An atomically thin sheet of indium telluride (InTe) was studied in HSE06@PBE, where its computed band-gap energy equals 2.07 eV.
AtBr2Cl (Cmc21) was studied in r2SCAN+D4, where its computed band-gap energy equals 1.42 eV.
Within r2SCAN+rVV10, Rb$_{3}$SbSe$_{4}$ (Pnma) is found to have a computed band-gap energy of 1.79 eV.
the La-Sc-Al compound LaScAl$_{4}$ (F$\bar{4}$3m) (superlattice period 1 + 1) was studied in DFT (PBEsol), where its computed band-gap energy equals 0.00 eV.
Within hybrid DFT (HSE06), cesium rubidium beryllium antimonide (Cs$_{2}$Rb$_{2}$BeSb$_{2}$) (R$\bar{3}$m) is found to have a computed band-gap energy of 1.53 eV.
Within HISS, the (10$\bar{1}$1) surface of ytterbium silicide (Yb$_{5}$Si$_{3}$) (P6$_{3}$/mcm) (film 7.1 angstroms in thickness) is found to have a computed band-gap energy of 0.00 eV.
Within DFT (r2SCAN), ordered LaGe$_{0.5}$Si$_{0.5}$ (Cmc2$_{1}$) is found to have a computed band-gap energy of 0.00 eV.
nickel ruthenium sulfide (NiRuS$_{4}$) (P2$_{1}$/c) was studied in hybrid DFT (HSE06), where its computed band-gap energy equals 1.64 eV.
HfW3Fe8 (P3m1) was studied in DFT (r2SCAN), where its computed band-gap energy equals 0.00 eV.
Within DD-RSH-CAM with spin-orbit coupling, BiAlTeCl$_{4}$ (I$\bar{4}$) is found to have a computed band-gap energy of 2.38 eV.
barium cadmium calcium selenide (Ba$_{2}$CdCaSe$_{4}$) (P2/m) (constrained to the Ba$_{2}$SrCaSe$_{4}$ lattice) was studied in hybrid DFT (HSE06), where its computed band-gap energy equals 2.06 eV.
Within HLE17, Cs$_{2}$AgBiCl$_{6}$ double perovskite (geometry from r2SCAN plus rVV10 nonlocal correlation) is found to have a computed band-gap energy of 2.77 eV. Experiment gives it an optical gap of 2.61 eV (UV-vis absorption).
Within DFT (r2SCAN), yttrium iron platinum germanide (Y$_{2}$FePt$_{4}$Ge$_{3}$) (P$\bar{4}$m2) is found to have a computed band-gap energy of 0.00 eV.
barium strontium scandium oxide (Ba$_{2}$SrSc$_{4}$O$_{9}$) (R$\bar{3}$m) was studied in B3PW91, where its computed band-gap energy equals 5.33 eV.
Within vdW-DF3-opt2, rubidium strontium cadmium arsenide (Rb$_{2}$SrCdAs$_{2}$) (P$\bar{4}$m2) is found to have a computed band-gap energy of 0.44 eV.
yttrium vanadium oxide (YVO$_{4}$) (Cmcm) was studied in hybrid DFT (HSE06), where its computed band-gap energy equals 4.88 eV. Experimentally, YVO4 (I41/amd) has a band gap of 3.5 eV.